Formula; Symmetry; System; Theory; Calculated band gap [eV]; experimental value
cubic NaLiSe; F-43m, no. 216; -; HSE06@PBE; 3.47; -
CdTe; P-3m1; -; GGA-PBE; 0.84; CdTe (F-43m): band gap 1.5 eV (single crystal, 300 K, photoacoustic absorption edge)
rock salt PbSe; -; at 6 GPa; r2SCAN meta-GGA; 0.32; PbSe (rocksalt, Fm-3m) at ambient pressure: band gap 0.26 eV (direct)
cubic Li3AgTe2; Ia-3, no. 206; -; r2SCAN meta-GGA; 2.29; -
cubic double perovskite BaBiO3; -; -; r2SCAN meta-GGA; 0.00; -
hexagonal WP; P-6m2, no. 187; -; DFT-LDA; 0.00; WP (Pnma): band gap 0 eV (a metal, no gap)
Na5(HPO4)(PO4); Pm; -; r2SCAN meta-GGA; 4.21; -
SrPd2H2; I-4m2; -; GGA-PBEsol; 0.00; -
rhombohedral CaCN2; R-3m, no. 166; +1.6% biaxial strain in the (0001) plane, other dimensions held; GGA-PBEsol; 3.44; -
triclinic CuNiF5; P-1, no. 2; -; r²SCAN+U; 1.08; -
trigonal InSiTe3; P-31m, no. 162; -; G0W0 with spin-orbit coupling; 0.94; -
tetragonal KSrSb; P4/nmm, no. 129; -; r2SCAN meta-GGA; 1.07; -
L10 PdPt; -; -; r²SCAN+rVV10; 0.00; -
monoclinic NaMoNF4; Cc, no. 9; -; HSE06 hybrid DFT; 4.03; -
rhombohedral Cd2ZnTeO6; R3, no. 146; -; G0W0 with spin-orbit coupling; 2.89; -
tetragonal Pb2SnS2Se; I4/mmm, no. 139; -; DFT-LDA; 0.00; -
cubic Y3ZnCl3; Pm-3m, no. 221; -; GGA-PBEsol; 0.00; -
LiHgCO3; P-1; -; HSE06 hybrid DFT; 3.60; -
Cs2Ac(N3)Te2; P-3m1; -; r²SCAN+rVV10; 2.37; -
Sn2SbAs; P4/mmm; -; GGA-PBEsol; 0.00; -
cubic Cs2OsBr6; Fm-3m, no. 225; -; HSEsol; 0.00; -
Li2AgPb; -; (110) film, about 9 Å thick; GGA-PBEsol; 0.00; -
RbTl4F5; I4/m; -; HSEsol; 3.61; -
λ-Ta2O5; Pbam; -; HSE06 hybrid DFT; 3.75; Ta2O5 (phase not stated): band gap 4.0 eV
orthorhombic AlI3; Pnma, no. 62; -; HSE06 hybrid DFT; 3.90; -
CdMnPI; Cm; +2% biaxial strain in the (001) plane; rSCAN; 0.00; -
cubic Mn3GeS4; Pm-3m, no. 221; -; r²SCAN+rVV10; 0.35; -
monoclinic Tl2CuF4; P21/c, no. 14; -; HSE06 hybrid DFT; 2.85; -
rhombohedral LiSbO3; R-3, no. 148; -; HSE06 hybrid DFT; 4.59; -
rhombohedral HgBe12S13; R3, no. 146; -; r2SCAN meta-GGA; 3.63; -
wurtzite AlN; P63mc, no. 186; -; GW (G0W0 from PBE); 5.65; band gap 6.2 eV (2H, 300 K)
YAs2P3; P21/m; -; HSE06 hybrid DFT; 0.54; -